Calculated properties

BaAuSn$_2$As (Cmcm); HSE06 hybrid DFT; calculated VBM–CBM gap: 0.0 eV
PtAu$_3$ (R$\bar{3}$m); r2SCAN+rVV10; calculated VBM–CBM gap: 0.0 eV
La$_6$TeI$_{10}$ (P$\bar{1}$); HSE06 hybrid DFT; calculated VBM–CBM gap: 0.5 eV
La$_4$Ti$_3$O$_{12}$ (R$\bar{3}$), biaxially strained by +1.6% in the (0001) plane, cell otherwise fixed; HSE06 hybrid DFT; calculated VBM–CBM gap: 4.4 eV; vs measured: unstrained La4Ti3O12 (R-3): band gap = 3.9 eV (powder, diffuse reflectance)
HgGaSeCl (P3m1); HSE06 hybrid DFT; calculated VBM–CBM gap: 1.6 eV
LiB2C5N (Amm2); HSE06 hybrid DFT; calculated VBM–CBM gap: 0.7 eV
In2UBr6 (P21/c); r2SCAN+U; calculated VBM–CBM gap: 1.6 eV
TiWN$_2$ (P4/mmm); r2SCAN meta-GGA; calculated VBM–CBM gap: 0.0 eV
Ca$_3$F$_7$ (C2/m); HSE06 hybrid DFT; calculated VBM–CBM gap: 3.1 eV
CsBe$_4$As$_2$P (C2/m); r2SCAN meta-GGA; calculated VBM–CBM gap: 0.3 eV
diphosphorus triselenide (P$\bar{3}$m1), same cell size and shape as As$_2$Se$_3$; HSE06+D3(BJ); calculated VBM–CBM gap: 0.4 eV
orthorhombic potassium calcium fluoride (Pnma); HSE06 hybrid DFT; calculated VBM–CBM gap: 9.0 eV; vs measured: band gap = 10.86 eV
Sr3AuIn3Ge2 (P-62m); HSE06 hybrid DFT; calculated VBM–CBM gap: 0.0 eV
CuCoCr$_2$Te$_6$ (P3m1); r2SCAN meta-GGA; calculated VBM–CBM gap: 0.0 eV
Zn3N2 (Fmmm), -3.6% uniaxial strain along [001]; MGGAC; calculated VBM–CBM gap: 0.0 eV; vs measured: Zn3N2 (cubic anti-bixbyite, Ia-3): band gap = 1.15 eV (film, optical transmittance and reflectance)
Cs$_2$Na$_2$ZrS$_3$Se (P1), same cell size and shape as Cs$_2$Ag$_2$ZrS$_3$Se; GGA-PBEsol; calculated VBM–CBM gap: 2.6 eV